{"formula": "MnScInTe3", "sg": "P21/m, no. 11", "xc": "r2SCAN+rVV10", "volume [Å³/atom]": 31}
{"formula": "CdPb4SSe4", "sg": "I-4m2, no. 119", "xc": "HISS", "volume [Å³/atom]": 36}
{"formula": "Pt0.5Pd1.5Al3", "sg": "P-3m1", "case": "random alloy", "xc": "r2SCAN meta-GGA", "volume [Å³/atom]": 16}
{"formula": "Sc2ZrSn", "sg": "P4/mmm, no. 123", "xc": "r2SCAN meta-GGA", "volume [Å³/atom]": 23}
{"formula": "C10H10Cl6IN2P", "sg": "C2/m, no. 12", "xc": "r2SCAN+D4", "volume [Å³/atom]": 15}
{"formula": "ordered Ge0.75Si0.25", "sg": "Pmma, no. 51", "xc": "GFN1-xTB (tight binding)", "volume [Å³/atom]": 24}
{"formula": "ScPd6Bi", "sg": "P4/mmm, no. 123", "xc": "r2SCAN meta-GGA", "volume [Å³/atom]": 16}
{"formula": "AgAuNiSn", "sg": "P3m1, no. 156", "case": "under an applied pressure of 10 GPa", "xc": "DFT-LDA", "volume [Å³/atom]": 16}
{"formula": "Cu4In2Al2S6TeSe", "sg": "P1, no. 1", "case": "under an applied pressure of 1.5 GPa", "xc": "r2SCAN meta-GGA", "volume [Å³/atom]": 21}
{"formula": "LuSeF", "sg": "P4/nmm, no. 129", "xc": "r2SCAN meta-GGA", "volume [Å³/atom]": 17}
{"formula": "YLaAl2O6", "sg": "R-3, no. 148", "xc": "GGA-PBEsol", "volume [Å³/atom]": 14}
{"formula": "L21 Pd2HfAl", "xc": "r2SCAN+rVV10", "volume [Å³/atom]": 16}
{"formula": "Nb2Co", "sg": "I4/mcm", "xc": "r2SCAN meta-GGA", "volume [Å³/atom]": 15}
{"formula": "Zn4MnSe4S", "sg": "Imm2, no. 44", "xc": "r2SCAN meta-GGA", "volume [Å³/atom]": 23}
{"formula": "Pd2Pb", "sg": "P63/mmc, no. 194", "case": "-2% biaxial strain parallel to (0001)", "xc": "SevenNet-l3i5 (machine-learned potential)", "volume [Å³/atom]": 18}
{"formula": "Ga4NP2As", "sg": "I-42m, no. 121", "xc": "HSE06 hybrid DFT", "volume [Å³/atom]": 18}
{"formula": "Ti2RuPtGa2", "sg": "P-6m2, no. 187", "xc": "SevenNet-l3i5 (machine-learned potential)", "volume [Å³/atom]": 15}
{"formula": "C18H4Cl4As4S4", "sg": "P-1, no. 2", "case": "+3% [001] uniaxial strain", "xc": "r2SCAN+D3(BJ)", "volume [Å³/atom]": 16}
{"formula": "PbGe2", "sg": "Imm2, no. 44", "xc": "r2SCAN meta-GGA", "volume [Å³/atom]": 29}
{"formula": "hexagonal Tb2O3", "xc": "OFR2", "volume [Å³/atom]": 13, "expt.": "Tb2O3 (C2/m): volume = 14.19 Å³/atom (diffraction)"}
{"formula": "MgHgTe2", "sg": "Pmn21", "case": "+0.75% uniaxial strain along [010]", "xc": "r2SCAN meta-GGA", "volume [Å³/atom]": 35}
{"formula": "CsGe2Cl5", "sg": "I4/mcm, no. 140", "xc": "r2SCAN+rVV10", "volume [Å³/atom]": 29}
{"formula": "MgCdTeS", "sg": "Cm, no. 8", "xc": "PET-MAD-S 1.6 (machine-learned potential)", "volume [Å³/atom]": 29}
{"formula": "NiGaF5", "sg": "P21212, no. 18", "xc": "r2SCAN+U", "volume [Å³/atom]": 11}
{"formula": "Nb2Co3Ir3", "sg": "P-6m2", "xc": "r2SCAN meta-GGA", "volume [Å³/atom]": 14}
{"formula": "Cs2Cd2F4BrCl", "sg": "I4mm, no. 107", "xc": "GGA-PBEsol", "volume [Å³/atom]": 25}
{"formula": "Ag4P3", "sg": "P1, no. 1", "xc": "r2SCAN+rVV10", "volume [Å³/atom]": 18}
{"formula": "Bi15SbO8F32", "sg": "P1, no. 1", "xc": "r2SCAN+rVV10", "volume [Å³/atom]": 14}
{"formula": "Ba3Pt3Zn", "sg": "C2/m, no. 12", "xc": "r2SCAN meta-GGA", "volume [Å³/atom]": 27}
{"formula": "MnRh2In", "sg": "P4/mmm", "case": "-2% biaxial strain in the (001) plane", "xc": "r2SCAN meta-GGA", "volume [Å³/atom]": 15}
{"formula": "RhV2S6", "sg": "C2/m, no. 12", "xc": "r2SCAN+rVV10", "volume [Å³/atom]": 17}
{"formula": "hexagonal Mn3Sn", "sg": "P63/mmc, no. 194", "xc": "r2SCAN meta-GGA", "volume [Å³/atom]": 17, "expt.": "volume = 15.77 Å³/atom (diffraction)"}